{"compound": "YAG (yttrium aluminum garnet)", "system": "O vacancy", "method": "HSE06", "remark": "further charges may be stable", "transition level above valence band (+2/+1) [eV]": 3.65, "transition level below conduction band (+2/+1) [eV]": 2.66, "transition level above valence band (+1/0) [eV]": 3.92, "transition level below conduction band (+1/0) [eV]": 2.39}
{"compound": "hilgardite-type Eu2B5O9Br", "method": "r2SCAN", "distance to the next valence band of its spin [eV]": 0.00}
{"compound": "BiCdS2Br", "space_group": "C2/m", "method": "r²SCAN + spin-orbit coupling", "undoped conductivity over relaxation time (best conducting, 900 K) [×10¹⁸ per Ω m s]": 0.00048, "undoped conductivity over relaxation time (second, 900 K) [×10¹⁸ per Ω m s]": 0.00012, "undoped conductivity over relaxation time (third, 900 K) [×10¹⁸ per Ω m s]": 7.8e-05}
{"compound": "BaNi2V2O8 (barium nickel vanadate)", "space_group": "R-3, #148", "system": "(10-17) slab", "method": "r²SCAN+U", "surface energy [J/m²]": 0.76}
{"compound": "Zr0.51Hf0.49O1.286N0.476 glass", "method": "r²SCAN with HSE06's shift", "remark": "a learned potential made the glass", "calculated Tauc gap [eV]": 3.60, "refractive index at 633 nm": 2.383}
{"compound": "KPb2BiCl8", "space_group": "P2/m", "method": "r²SCAN+rVV10 shifted to the HSE06 gap", "onset of direct absorption at 1 per μm [eV]": 4.12, "calculated onset above band gap [eV]": 0.42, "onset of direct absorption at 10 per μm [eV]": 4.23, "direct absorption at 589 nm [per μm]": 0.00, "efficiency of an ideal solar cell 0.5 μm thick by direct absorption [%]": 0.0}
{"compound": "Sr2MgWO6 (strontium magnesium tungstate)", "space_group": "C2/m, #12", "method": "r2SCAN", "electron density of states mass [m_e]": 2.6, "effective density of conduction states at 300 K [per cm³]": 1e+20, "distance to the next conduction band [eV]": 0.32, "hole mass [m_e]": 2.2, "hole density of states mass [m_e]": 6.3, "effective density of valence states at 300 K [per cm³]": 4e+20}
{"compound": "C17H14N4S", "space_group": "P21, #4", "method": "r²SCAN+rVV10", "mean Bader basin volume (C) [Å³]": 10.5, "mean Bader basin volume (H) [Å³]": 6.0, "mean Bader basin volume (N) [Å³]": 14.1, "mean Bader basin volume (S) [Å³]": 32.9}
{"compound": "PbTa3S6", "space_group": "P63/mcm, #193", "method": "HSE06", "calculated band gap with spin-orbit coupling [eV]": 0.00, "expt.": "band gap = 0 eV (a metal, no gap)"}
{"compound": "Ti6CSb", "space_group": "R-3", "method": "r2SCAN", "volume [Å³ per atom]": 16.2}
{"compound": "ZrTa2Si2", "space_group": "P4/mbm", "method": "PET-OMAD-S (machine-learned potential)", "remark": "without LO-TO splitting", "highest zone-center phonon [cm⁻¹]": 454}
{"compound": "cubic antiperovskite Ca3GeO", "method": "r2SCAN", "volume [Å³ per atom]": 21.0, "expt.": "volume = 21.14 Å³/atom (diffraction)"}
{"compound": "SrIrGa", "space_group": "P4/nmm, #129", "method": "r2SCAN", "interband ε2 (0.5 eV)": 2.2, "interband ε2 (0.75 eV)": 13, "interband ε2 (1 eV)": 56, "interband ε2 (1.25 eV)": 42, "interband ε2 (1.5 eV)": 25, "interband ε2 (2 eV)": 16}
{"compound": "Fe5OsAl2", "space_group": "P-4m2, #115", "method": "r²SCAN with spin-orbit coupling, self-consistent", "self-consistent anisotropy constant K in r2SCAN [MJ/m³]": 0.77, "self-consistent anisotropy energy per magnetic atom in r2SCAN [meV]": 0.095}
{"compound": "CsAgSeF6", "space_group": "P312, #149", "method": "PBEsol", "calculated smallest direct gap [eV]": 3.786}
{"compound": "MgIn7Si4F24", "space_group": "P-43m, #215", "method": "r2SCAN", "largest atomic moment [μB]": 0.44, "magnetisation [T]": 0.00, "lead of parallel spins over the best other order [meV per magnetic atom]": -3}
{"compound": "BeGa2S4", "space_group": "I-42m, #121", "method": "r2SCAN", "volume [Å³ per atom]": 19.3}
{"compound": "Sr3Fe2GeO9", "space_group": "P-3m1, #164", "method": "r²SCAN+U", "formation energy [eV per atom]": -2.33}
{"compound": "SrBeSbH", "space_group": "P3m1", "system": "(11-20) surface, 4.2 Å film", "method": "LDA", "surface ionization energy [eV]": 4.54}
{"compound": "YMnAlO5", "space_group": "Pbam, #55", "method": "r²SCAN+U", "bulk modulus [GPa]": 196}
{"compound": "Ti3MoB4", "space_group": "Pm, #6", "system": "(012) slab", "method": "r2SCAN", "surface energy [J/m²]": 3.08}
{"compound": "In4GaP5", "space_group": "R3m, #160", "system": "in the unit cell of In4GaAs5", "method": "HISS", "calculated smallest direct gap [eV]": 1.059, "expt.": "unstrained Ga0.2In0.8P (alloy, F-43m): band gap = 1.54 eV (single crystal, 300 K, direct, absorption)"}
{"compound": "AgCd2GaTe4", "space_group": "I-42m", "method": "r²SCAN and r²SCAN+rVV10", "static dielectric constant": 11.2}
{"compound": "LaAgOTe", "space_group": "P4/nmm", "system": "N on Te's site", "method": "HSE06", "transition level above valence band (0/-1) [eV]": 0.03, "transition level below conduction band (0/-1) [eV]": 2.37}
{"compound": "Ag2HfCl6", "space_group": "P-31m", "method": "rVV10", "remark": "without LO-TO splitting", "highest zone-center phonon [cm⁻¹]": 302}
{"compound": "CaPd2In2", "space_group": "P21/m, #11", "method": "r2SCAN", "nearest neighbours (Pd–In) [Å]": 2.62, "nearest neighbours (Ca–Pd) [Å]": 3.02}
{"compound": "chromium germanium carbide MAX phase", "method": "RPBE", "spin moment of Cr [μB]": 0.94}
{"compound": "HfZr3N", "space_group": "Pm-3m, #221", "method": "r2SCAN", "superconducting gap [meV]": 0.23, "gap spread [%]": 63, "London penetration depth [nm]": 56, "coherence length [nm]": 240, "Sommerfeld coefficient with phonon enhancement [mJ/(K² mol of formula units)]": 16, "states of both spins at Fermi level [per eV per atom]": 0.89}
{"compound": "MgB12C2", "space_group": "Imma", "system": "holes", "method": "r²SCAN + spin-orbit coupling", "Seebeck coefficient at 600 K (doping 1e+18 per cm³) [μV/K]": 658, "Seebeck coefficient at 600 K (doping 1e+19 per cm³) [μV/K]": 461, "Seebeck coefficient at 600 K (doping 1e+20 per cm³) [μV/K]": 276, "Seebeck coefficient at 600 K (doping 1e+21 per cm³) [μV/K]": 153}
{"compound": "Si0.86Y0.14O0.397N1.022 glass", "method": "r²SCAN+rVV10", "remark": "a learned potential made the glass", "Cahill-Pohl minimum thermal conductivity at 300 K [W/(m K)]": 1.4, "Cahill-Pohl minimum thermal conductivity at high temperature [W/(m K)]": 1.9, "longitudinal speed of sound [km/s]": 8.34, "transverse speed of sound [km/s]": 4.73}
{"compound": "defect chalcopyrite mercury thiogallate", "system": "(100) slab", "method": "r2SCAN", "surface ionization energy [eV]": 6.59}
{"compound": "CoV5(PO4)6", "space_group": "P1, #1", "method": "r²SCAN+U shifted to the HSE06 gap", "refractive index at long wavelengths": 2.20, "electronic permittivity": 4.82, "refractive index at 589 nm": 2.08, "birefringence at long wavelengths": 0.606, "birefringence at 589 nm": 0.109, "onset of direct absorption at 1 per μm [eV]": 0.70}